Calculated properties

Calculations on CuSeO3 [C2/m] with r2SCAN+U+rVV10 yield a largest sphere-integrated spin magnetic moment of 0.70 μ_B. Experimentally, CuSeO3 (P21/c) has an ordered moment of 0.73 μB (for Cu, the larger of two copper sites' moments, at 1.5 K, by neutron diffraction, on a powder and a single crystal). Calculations on K$_{2}$Cu$_{3}$PdF$_{12}$ [C2] with r2SCAN+U yield a largest sphere-integrated spin magnetic moment of 0.80 μ_B. Calculations on Li$_{4}$VBr$_{6}$F [Cm] with r2SCAN+U+rVV10 yield a largest sphere-integrated spin magnetic moment of 1.84 μ_B. With r2SCAN+U, we obtain for V$_{2}$O$_{3}$ [C2/c] a largest sphere-integrated spin magnetic moment of 1.46 μ_B and a total energy of the lowest non-AM ordering minus that of the lowest AM ordering of -16 meV per magnetic atom. As measured, it has an ordered moment of 1.2 μB (monoclinic, for V, low-temperature insulating phase). With r2SCAN+rVV10, we obtain for Co$_{2}$TaSe$_{3}$ [P2$_{1}$/m] a largest sphere-integrated spin magnetic moment of 1.78 μ_B. With r2SCAN+U, we obtain for CsFe(SeO$_{3}$)(SeO$_{4}$) [R32] a largest sphere-integrated spin magnetic moment of 3.98 μ_B and a total energy of the lowest non-AM ordering minus that of the lowest AM ordering of -13 meV per magnetic atom. With r2SCAN+U, we obtain for CrF3 [Pnma] a largest sphere-integrated spin magnetic moment of 2.39 μ_B, an average spin splitting in the highest 1 eV of occupied states of 0.011 eV, an avg. spin splitting (CBM to CBM + 1 eV) of 0.004 eV and a total energy of the lowest non-AM ordering minus that of the lowest AM ordering of 1.6 meV per magnetic atom. In experiments on CrF3 (R-3c), the ordered moment is 3 μB (for Cr, 4.2 K). Calculations on Tl$_{2}$PbNpS$_{4}$ [P2/m] with r2SCAN+rVV10 yield a largest sphere-integrated spin magnetic moment of 2.96 μ_B. Calculations on WCr2Al [Imm2] with r2SCAN yield a largest sphere-integrated spin magnetic moment of 2.08 μ_B. Calculations on Ca3Co2Cu2P4 [P-3m1] with r2SCAN yield a largest sphere-integrated spin magnetic moment of 0.98 μ_B. Calculations on ThMn$_{4}$Al$_{8}$ [I4/mmm] with r2SCAN yield a largest sphere-integrated spin magnetic moment of 2.93 μ_B and a total energy of the lowest non-AM ordering minus that of the lowest AM ordering of -49 meV per magnetic atom. Calculations on Ag2BiV3S6 [P-62m] with r2SCAN yield a largest sphere-integrated spin magnetic moment of 0.77 μ_B. Calculations on CsCeCu$_{2}$Cl$_{8}$ [C2/m] with r2SCAN+U yield a largest sphere-integrated spin magnetic moment of 0.96 μ_B. Calculations on HfTi$_{2}$Bi [P4/mmm] with r2SCAN yield a largest sphere-integrated spin magnetic moment of 0.92 μ_B. Calculations on Li3Sr2MoO6 [C2/m] with r2SCAN+U yield a largest sphere-integrated spin magnetic moment of 0.55 μ_B. With r2SCAN+U+rVV10, we obtain for K$_{2}$CaMnBr$_{6}$ [R$\bar{3}$] a largest sphere-integrated spin magnetic moment of 4.56 μ_B.